Simulation summary

crystal, space group, system, theory, remark, calculated band gap [eV], expt.
As1 Sb1 Sr3(100) surface, Pmmn, 7.1 Å thick, HSE06 hybrid DFT, -, 0.6, -
Ni3 Pd1 Si4, P2₁/m, -, r2SCAN meta-GGA, -, 0.0, -
KNaTeS2, Cmc21, -, DD-r2SCANH with spin-orbit coupling, -, 1.7, -
C1 Co2 Ge1 Th1, Cmcm, -, r2SCAN meta-GGA, -, 0.0, -
Se1 Sn1 Te1 Zn1, P3m1, cell parameters taken from CdSnSeTe, HSE06 hybrid DFT, -, 0.2, -
Ba2Cu2Cm2Ti2O11, P4/mmm, -, HSE06 hybrid DFT, -, 2.4, -
Cs1 F1 Ge1 O3 Pb1, P-6m2, -, QSGW, -, 6.2, -
Cd2 Hg1 S1 Se3 Zn1, Pmm2, +2.4% (001) biaxial strain, r2SCAN meta-GGA, -, 0.7, -
Cu2 Ni1 Sn2, P-6m2, shear strain of +3.6% between the [1-100] and [0001] directions, r2SCAN meta-GGA, -, 0.0, -
Sc5 Zr3, Cmmm, -, r2SCAN meta-GGA, -, 0.0, -
Cu1 S1 Sm1 Te1, Pbca, -, HSE06 hybrid DFT, 4f levels left out, 0.7, -
Al2 As3 In2 P1, Cmmm, at 4 GPa, HSE06 hybrid DFT, -, 0.0, -
KCuCo3O8, C2/m, -, HSE06 hybrid DFT, -, 2.3, -
Al1 Cl6 Cs1 Hg1, P312, -, GW (G0W0 from HSE06), -, 5.7, -
Na1 O8 V4, Cm, -, r2SCAN+U, -, 0.5, -
Co1 O5 Rb6 Zn1, Cm, -, HSE06 hybrid DFT, -, 2.3, -
Mn1 Sc2 Ta1, Imm2, -, GGA-PBEsol, -, 0.0, -
Cu1 Hg1 O6 Se2, P2₁/c, based on the r2SCAN crystal structure, r2SCAN0, -, 5.1, -
Ca1 Ga2 P2, P6₃/mmc, -, HSE06 hybrid DFT, -, 0.8, -
Cr1 Ge1 O1 S1, Imm2, -, HSE06 hybrid DFT, -, 0.0, -
Ba1 Ge3 Ir1, I4mm, -, r2SCAN meta-GGA, -, 0.0, -
CmSb₅O₁₂, R-3m, -, HSE06 hybrid DFT, -, 4.7, -
Cl1 Rh1 Te1, C2/m, -, evGW0@PBEsol, -, 1.2, "band gap = 0.7 eV (295 K, transmission EELS excitation onset)"
As4 S3, P6₃mc, -, r2SCAN+rVV10, -, 2.6, -
MgZnTe2, Pmc21, -2.4% biaxial strain in the (100) plane, r2SCANh, -, 2.6, -
ordered Hg₀.₂₅Cd₀.₇₅O, Cmmm, -, HSE06 hybrid DFT, -, 0.5, -
TiGeSeTe3, Cmc21, -, DFT-LDA, -, 0.2, -
BaNiBi2, Cmcm, -, r2SCAN+rVV10, -, 0.0, -
euclase (BeAlSiO₄(OH)), -, -, r2SCAN meta-GGA, -, 6.3, -
Ag2 Cu1 Ni1, C2/m, -, r2SCAN meta-GGA, -, 0.0, -
CrAs3, Im-3, -, HSE06 hybrid DFT, -, 0.0, -
Ba1 Bi2 Ca2 O1 Sr1, I4mm, -, HSE06 hybrid DFT, -, 1.2, -